First-principles data

According to DFT (r2SCAN), Cs3F5Pd (Pnma) has a ρ_calc of 4.45 g/cc, an energy above the convex hull of competing phases of 12 meV per atom and an atomisation energy per atom of 3.65 eV atom⁻¹.

According to DFT (r2SCAN), Cu2OsScZr2 (P4/mmm) has a formation enthalpy of -0.32 eV atom⁻¹.

At the DFT-PBEsol level, CsCl-type LiPd (Pm-3m) shows a lattice parameter a of 2.939 Å. In the lab, it shows a = 2.986 Å (diffraction).

According to r2SCAN+rVV10, B2H6Sr (R3m) has a calculated Eg of 4.83 eV.

According to DFT (r2SCAN), Ca3Co2MgNi6 (R3m) has a magnetic moment of 0.39 μB per atom.

At the HSEsol level, Cu4KS3 (P4/mmm) shows a magnetic moment of 0.00 μB per atom.

According to PET-OMAD-S (machine-learned potential), Al3As4In (R3m) (remark: without LO-TO splitting) has an ω_max(Γ) of 367 1/cm.

According to rSCAN, CsCl-type AuSc has a calculated Eg of 0.00 eV. Experimentally, AuSc (Pm-3m) has a band gap of 0 eV (CsCl type, a metal, no gap).

According to GW (G0W0@HSE06), rubidium tribromide (RbBr3) (Pnma) (start: HSE06) has a calculated Eg of 4.80 eV.

At the DFT (r2SCAN) level, BaCoSe2 (P4/nmm) shows a ρ_calc of 5.76 g/cc and an atomisation energy per atom of 4.23 eV atom⁻¹.

According to derived from G0W0@HSE06, H4I5NSn (P-42m) (start: HSE06) has a band gap increase from HSE06 to G0W0 of 0.81 eV.

According to DFT (r2SCAN), F6InPa (Cmme) has a cell volume per atom of 17.8 Å^3/atom.

At the DFT (r2SCAN) level, B11 TiAg (P4/nmm) (-1.5% biaxial strain in the (001) plane) shows a ρ × λ parallel to the c axis of 17.23 10⁻¹⁶ Ω m² and an average of the two in-plane principal stresses (tension taken as positive) of -2.425 GPa.

According to hybrid DFT (HSE06), Tl2NbVO6 (Imm2) has a calculated min. direct gap of 1.72 eV.

At the DFT-PBEsol level, NbNiRuSi2 (I-4m2) shows a ρ_calc of 7.515 g/cc, a mean nearest-neighbor separation of 2.404 Å, a lattice parameter a of 3.685 Å, a lattice parameter c of 10.05 Å and an average Nb-site bond length (16 nearest neighbors) of 2.982 Å.

According to DFT (r2SCAN), AgIn4Zn (I422) has a cell volume per atom of 22.2 Å^3/atom.

According to r2SCAN+U, BaCoGeO4 (Cc) has a cell volume per atom of 15.9 Å^3/atom.

According to DFT (r2SCAN), FeSi2W2 (Immm) has a ρ_calc of 12.23 g/cc, an atomisation energy per atom of 6.07 eV atom⁻¹ and an electronic DOS g(EF) of 0.45 per eV per atom.

According to DFT (r2SCAN), LuNi2Be3 (P6/mmm) has a shear modulus of 67.5 GPa and an elastic modulus (E) of 174 GPa.

According to DFT-PBEsol, Mg2Ru2Ge (P4/mbm) has a calculated Eg of 0.00 eV.

At the DFT (r2SCAN) level, CdLiO6Sb3 (R3) shows a magnetic moment of 0.00 μB per atom.

At the DFT (r2SCAN) level, BeFeH6K2 (P-3m1) (no spin) shows a ρ_calc of 2.21 g/cc and an atomisation energy per atom of 2.74 eV atom⁻¹.

At the BLYP level, the (100) surface plane of MoN6Ti5 (C2/m) (4.5 Å film) (remark: doubtful: it includes the strain energy of another functional's geometry) shows a surface energy γ of 2.37 J/m2.

At the DFT (r2SCAN) level, Mo3Al (Pm-3m) (on the lattice of Mo3Ni) shows a calculated Eg of 0.00 eV. When unstrained Mo3Al (Pm-3n) is measured, the band gap is 0 eV (a metal, no gap).

According to SevenNet-l3i5 (machine-learned potential), AgCuSn3 (P3m1) has a wavenumber of the lowest-lying optical phonon at the Brillouin zone centre (negative if imaginary) of 44.95 1/cm.

According to PET-MAD-S 1.6 (machine-learned potential), vacancy-ordered double perovskite cesium zirconium chloride has a cell volume per atom of 32.1 Å^3/atom. Experiment gives it a volume of 31.31 Å³/atom (diffraction).

According to r2SCAN+rVV10, silver antimony selenide (AgSbSe2) (Fd-3m) has a cell volume per atom of 23.5 Å^3/atom.

At the r2SCANh level, Ba2BiO6Ta (R-3) shows a calculated min. direct gap of 3.59 eV, a ρ_calc of 8.06 g/cc and an energy above the convex hull of competing phases of 15 meV per atom. Experiment gives Ba2BiO6Ta (R-3) a band gap of 3.2 eV (film, 40 nm, optical absorption).

According to hybrid DFT (HSE06), antimony oxybromide (SbOBr) (P21/m) has a calculated Eg of 2.36 eV.

At the r2SCAN+rVV10 level, S4SiSr2 (Fd-3m) shows a magnetic moment of 0.00 μB per atom.

At the DFT (r2SCAN) level, Ba8PPd (C2/m) (no spin) shows a ρ_calc of 3.70 g/cc, an atomisation energy per atom of 2.73 eV atom⁻¹ and an electronic DOS g(EF) of 1.078 per eV per atom.

At the PET-OMAD-S (machine-learned potential) level, CuAu-ordered AlAs2Ga shows a bulk modulus B0 of 65 GPa.